Calculated properties

| Crystal | Space group | System | Theory | Remark | Result | expt. |
|---|---|---|---|---|---|---|
| HfMnAu4 | C2/m | +1.5% shear strain between [010] and [100] | PET-OMat-S (machine-learned potential) | - | energy relative to the unstrained cell 0.757 meV/atom; shear stress 0.924 GPa | - |
| orthorhombic Ga3PAsSb | No. 36 | - | HSE06 hybrid DFT | - | computed band gap 1.0 eV | - |
| monoclinic SrCuCrS3 | No. 11 | FM configuration | LDA (VWN)+U | - | largest spin moment on one atom 2.944 μB | - |
| D019 TiCo3 | - | - | r2SCAN + spin-orbit coupling | - | orbital moments (spins along c, Co) 0.056 μB; orbital moments (spins along a, Co) 0.083 μB | - |
| monoclinic CuAlTeS | No. 9 | temperature: 600 K | r2SCAN meta-GGA | - | lattice thermal conductivity within one 100 nm grain (a) 1.7 W/(m K); lattice thermal conductivity within one 100 nm grain (b) 1.6 W/(m K); lattice thermal conductivity within one 100 nm grain (c) 1.9 W/(m K) | - |
| tetragonal Na2BaU2S7 | No. 139 | - | r2SCAN+rVV10 | - | magnetic moment 0.0 μB/atom | - |
| orthorhombic Sr2MgSb2 | No. 36 | uniaxial [001] strain of -2.4%, laterally clamped | r2SCAN meta-GGA | - | energy relative to the unstrained cell 2.436 meV/atom; uniaxial stress, positive in tension -0.946 GPa | - |
| LaYNi2Si2 | P-3m1 | - | r2SCAN meta-GGA | - | field gradient Vzz (Ni) 2.38 ×10²¹ V/m²; field gradient's asymmetry (Ni) 0.00; quadrupole coupling size (Ni) 9.31 MHz; highest NQR line (Ni) 4.66 MHz; field gradient Vzz (Si) 1.33 ×10²¹ V/m²; field gradient's asymmetry (Si) 0.00 | - |
| Nb2VSe2S4 | P3m1 | - | r2SCAN+rVV10 | - | field gradient Vzz (V) -5.42 ×10²¹ V/m²; field gradient's asymmetry (V) 0.00; quadrupole coupling size (V) 6.82 MHz; highest NQR line (V) 1.46 MHz | - |
| orthorhombic ordered Mg0.5Cd0.25Hg0.25S0.5Se0.5 | No. 25 | - | r2SCAN meta-GGA | - | volume 26 Å³/atom | - |
| cubic La2ZnSe4 | No. 227 | - | HSE06 hybrid DFT | - | computed band gap 1.0 eV | La2ZnSe4 (phase not stated): band gap 1.86 eV |
| Ag(111) bonded to paratellurite-type TeO2(100) | - | - | r2SCAN+rVV10 | this method failed a lab check: a work of adhesion's change between two substrates | work of separation 0.37 J/m²; work of adhesion (at most twice the metal's surface energy) 0.37 J/m²; contact angle 134 degrees | - |
| PbSn3Te4 | Pm-3m | - | r2SCAN + spin-orbit coupling | The undoped crystal's own electrons and holes change the coefficient by 10 μV/K or more up to 10¹⁹ per cm³ at 300 K, up to 10¹⁹ at 600 K and up to 10²⁰ at 900 K, and the second set's often at heavier doping and lower temperature too. Those values hang on the overlap, and on giving electrons and holes the same relaxation time. r2SCAN can close a real gap. HSE06 gives these bands no gap | undoped Seebeck coefficient with scattering by density of states (600 K) 27 μV/K; undoped Seebeck coefficient with scattering by density of states (900 K) 27 μV/K | - |
| monoclinic MgAgAlTe3 | No. 8 | - | PET-OMat-S (machine-learned potential) | - | volume 33 Å³/atom | - |
| hexagonal Hf4AlSnN2 | No. 187 | - | r2SCAN meta-GGA | - | electrons per atom (filled shells, Hf 5d) 2.8; band centre from the Fermi level (filled shells, Hf 5d) -3.22 eV; electrons per atom (filled shells, Al 3p) 2.2; band centre from the Fermi level (filled shells, Al 3p) -2.82 eV; electrons per atom (filled shells, Sn 5s) 1.3; band centre from the Fermi level (filled shells, Sn 5s) -8.30 eV | - |
| 3C-SiC | - | Sb–vacancy pair moving on the Si sublattice, q = 0, unpaired electrons: 1 | r2SCAN meta-GGA | this method missed its lab check | migration barrier (in all three dimensions) 4.64 eV | - |
| trigonal NbMoCN | No. 164 | superlattice with a 2 + 2 repeat | TM | - | density of states within about 0.4 eV of the Fermi level 0.527 states/eV per atom | - |
| monoclinic Ni2Cu3Zn4 | No. 12 | - | r2SCAN meta-GGA | - | permittivity at 633 nm (ε1) -8.9; permittivity at 633 nm (ε2) 12 | - |
| monoclinic TaMo2Te6 | No. 12 | - | r2SCAN+rVV10 | - | sizes of spin moments (with spin-orbit coupling, Mo) 0.30 μB | - |
| RbScO2 | P63/mmc | - | rev-vdW-DF2 | - | volume 15 Å³/atom | volume 14.63 Å³/atom (diffraction) |
| cubic NdMgNi4H7 | No. 216 | - | r2SCAN meta-GGA | - | interband ε2 (3 eV) 10; interband ε2 (5 eV) 4.9 | - |
| tetragonal Ca2Ni3IrSi4 | No. 115 | - | r2SCAN meta-GGA | - | absorption of a small sphere in water (400 to 700 nm) 23 μm²/μm³; absorption of a small sphere in water (700 to 1350 nm) 5.6 μm²/μm³ | - |
| rhombohedral Pb2AcPaSe6 | No. 146 | - | r2SCAN+rVV10 | - | field gradient Vzz (Ac) 9.30 ×10²¹ V/m²; field gradient's asymmetry (Ac) 0.00; field gradient Vzz (Pa) 2.05 ×10²¹ V/m²; field gradient's asymmetry (Pa) 0.00 | - |
| monoclinic LaPd3Au9 | No. 12 | - | r2SCAN meta-GGA | - | states at the Fermi level 0.30 per eV per atom | - |